Simulation summary

We ran WC on the Cu_Ag defect (site 1 of 3) in SrAg6As2 (P4/mmm) (1 out of 24) and found that its electronic DOS in a window of about ±0.4 eV centered on the Fermi energy is 0.315 states/eV per atom.
We ran BLYP on CrAu5 (Cmmm) and found that its electronic DOS in a window of about ±0.4 eV centered on the Fermi energy is 0.408 states/eV per atom, its spin polarisation of the electronic states near the Fermi level is 13.78 % and its largest single-site spin moment (m_max) is 3.947 Bohr magnetons.
We ran r2SCAN on Ru substituting for Rh in RhCo4 (P-6m2) (25% Ru) and found that its electronic DOS in a window of about ±0.4 eV centered on the Fermi energy is 0.875 states/eV per atom, its spin polarisation of the electronic states near the Fermi level is -52.03 %, its total spin moment m_s of the cell is 31.07 Bohr magnetons and its largest single-site spin moment (m_max) is 2.096 Bohr magnetons.
When W substituting for V in VCrB2 (Amm2) (1 in 7) is calculated with r²SCAN+SOC, the electronic DOS in a window of about ±0.4 eV centered on the Fermi energy is 0.508 states/eV per atom.
When 4Hb-TaS2 (P63/mmc) (+1% biaxial strain in the (0001) plane) is calculated with rVV10, the electronic DOS in a window of about ±0.4 eV centered on the Fermi energy is 0.565 states/eV per atom, the E(ε) − E(0) is 2.710 meV/atom and the average in-plane stress (tensile positive) is 2.147 GPa.
When the As_S defect (site 5 of 5) in Sn4S5SeTe2 (Pm) (1 out of 10) is calculated with HSEsol, the electronic DOS in a window of about ±0.4 eV centered on the Fermi energy is 0.153 states/eV per atom.
When a neutral La interstitial in MgLaSb2 (P4/nmm) (64-atom cell) is calculated with OFR2, the electronic DOS in a window of about ±0.4 eV centered on the Fermi energy is 0.464 states/eV per atom.
We ran MS-PBEl on LaMn2Ge2 (Fmmm) and found that its electronic DOS in a window of about ±0.4 eV centered on the Fermi energy is 0.589 states/eV per atom, its spin polarisation of the electronic states near the Fermi level is -48.06 % and its largest single-site spin moment (m_max) is 3.839 Bohr magnetons. In experiments on LaMn2Ge2 (I4/mmm), the ordered moment is 3 μB (for Mn, 2 K, neutron diffraction).
We ran r2SCAN on Hf3Ru2Ir (P4/mmm) and found that its electronic DOS in a window of about ±0.4 eV centered on the Fermi energy is 0.531 states/eV per atom.
When the neutral V_Se defect (site 4 of 4) in NbWMo2Se8 (Imm2) (periodic cell with 24 atoms) is calculated with r2SCAN (remark: doubtful: the average over energy may be far from the value at the Fermi level itself, and can even change the other way), the electronic DOS in a window of about ±0.4 eV centered on the Fermi energy is 0.166 states/eV per atom.
When PtSbS (P2_13) is calculated with PBEsol, the electronic DOS in a window of about ±0.4 eV centered on the Fermi energy is 0.424 states/eV per atom.
When PdNi2ZnCd2 (I4mm) is calculated with vdW-DF3-opt1, the electronic DOS in a window of about ±0.4 eV centered on the Fermi energy is 0.413 states/eV per atom.
We ran HSE06 on the neutral V_Se defect (site 1 of 5) in NbW3Se5Te3 (Cm) (periodic cell with 24 atoms) and found that its electronic DOS in a window of about ±0.4 eV centered on the Fermi energy is 0.226 states/eV per atom.
We ran PBEsol on a neutral Sr vacancy (next to 5 Ga and 3 Ir) in Sr2IrGa2 (C2/m) (30-atom cell) and found that its electronic DOS in a window of about ±0.4 eV centered on the Fermi energy is 0.664 states/eV per atom.
When Ba2Mg2Au2SiGe3 (C2) is calculated with OFR2, the electronic DOS in a window of about ±0.4 eV centered on the Fermi energy is 0.281 states/eV per atom.
When Ti2CrIr2CuGa2 (P-4m2) (P-4m2 chemical order, 67% hetero-pairs) is calculated with PBEsol, the electronic DOS in a window of about ±0.4 eV centered on the Fermi energy is 0.519 states/eV per atom and the relative energy vs. the P-4m2 ordering with 100% heteroatomic pairs is 67.42 meV/atom.
When Ti3Ni2AgAl15 (Cm) is calculated with LDA, the electronic DOS in a window of about ±0.4 eV centered on the Fermi energy is 0.521 states/eV per atom.
When PtRhCu10 (C2/m) is calculated with r2SCAN, the electronic DOS in a window of about ±0.4 eV centered on the Fermi energy is 0.406 states/eV per atom, the maximum zone-centre phonon frequency ω_max of the modelled cell is 260.3 cm^-1 and the energy of mixing ΔE_mix (reference states: RhCu5 and PtCu5, both in space group Cmmm) is 1.836 meV/atom.
We ran vdW-DF3-opt2 on a neutral O interstitial in Nb4NiP (P4/mcc) (24-atom cell) and found that its electronic DOS in a window of about ±0.4 eV centered on the Fermi energy is 0.786 states/eV per atom.
We ran HSEsol on the Ni_Pt defect (9-fold site) in HfPtAl (P-62c) (1 out of 12) and found that its electronic DOS in a window of about ±0.4 eV centered on the Fermi energy is 0.283 states/eV per atom.
When TiCoGe (P31m) is calculated with TM, the electronic DOS in a window of about ±0.4 eV centered on the Fermi energy is 0.719 states/eV per atom, the spin polarisation of the electronic states near the Fermi level is 7.45 % and the largest single-site spin moment (m_max) is 0.420 Bohr magnetons.
When Zr3Co2RhCu3Si6 (F222) is calculated with r2SCAN, the electronic DOS in a window of about ±0.4 eV centered on the Fermi energy is 0.582 states/eV per atom and the energy of mixing ΔE_mix (reference states: ZrRhCuSi2 and ZrCoCuSi2, both in space group I-4m2) is 2.944 meV/atom.
We ran HSE06 on BaRh2GaAs (I4mm) and found that its electronic DOS in a window of about ±0.4 eV centered on the Fermi energy is 0.230 states/eV per atom.
When Fe6Co2NiSi3 (Imm2) is calculated with r2SCAN, the electronic DOS in a window of about ±0.4 eV centered on the Fermi energy is 0.374 states/eV per atom, the spin polarisation of the electronic states near the Fermi level is 13.01 %, the maximum zone-centre phonon frequency ω_max of the modelled cell is 356.4 cm^-1, the largest single-site spin moment (m_max) is 2.877 Bohr magnetons and the energy of mixing ΔE_mix (reference states: Fe2CoSi and Fe2NiSi, both in space group F-43m) is -16.13 meV/atom.
When Zr6C5 (C2/m) is calculated with TM, the electronic DOS in a window of about ±0.4 eV centered on the Fermi energy is 0.280 states/eV per atom.
We ran HSE06 on the Zn_Li defect in Li3SrTa4O12 (Im-3) (1 out of 6) and found that its electronic DOS in a window of about ±0.4 eV centered on the Fermi energy is 0.150 states/eV per atom.
We ran r2SCAN on the neutral V_Se defect in La4As3Se (P2/c) (periodic cell with 32 atoms) and found that its electronic DOS in a window of about ±0.4 eV centered on the Fermi energy is 0.368 states/eV per atom.
We ran SG4 on V substituting for Ti in Zr2TiC3 (I4/mmm) (1 in 5) and found that its electronic DOS in a window of about ±0.4 eV centered on the Fermi energy is 0.206 states/eV per atom.
We ran optB88-vdW on LaOs4As12 (Im-3) (-0.8% [111] uniaxial strain) and found that its electronic DOS in a window of about ±0.4 eV centered on the Fermi energy is 0.586 states/eV per atom.
We ran PBEsol on TaSTe (F-43m) and found that its electronic DOS in a window of about ±0.4 eV centered on the Fermi energy is 0.684 states/eV per atom.
We ran r2SCAN on the neutral V_Te defect in a sheet of Ni2TeSe3 (periodic cell with 36 atoms) and found that its electronic DOS in a window of about ±0.4 eV centered on the Fermi energy is 0.380 states/eV per atom.
We ran PBEsol on the neutral Zr_Si defect (site 4 of 4) in Zr3NbSi4C8 (Pm) (periodic cell with 32 atoms) (remark: doubtful: the average over energy may be far from the value at the Fermi level itself, and can even change the other way) and found that its electronic DOS in a window of about ±0.4 eV centered on the Fermi energy is 0.242 states/eV per atom.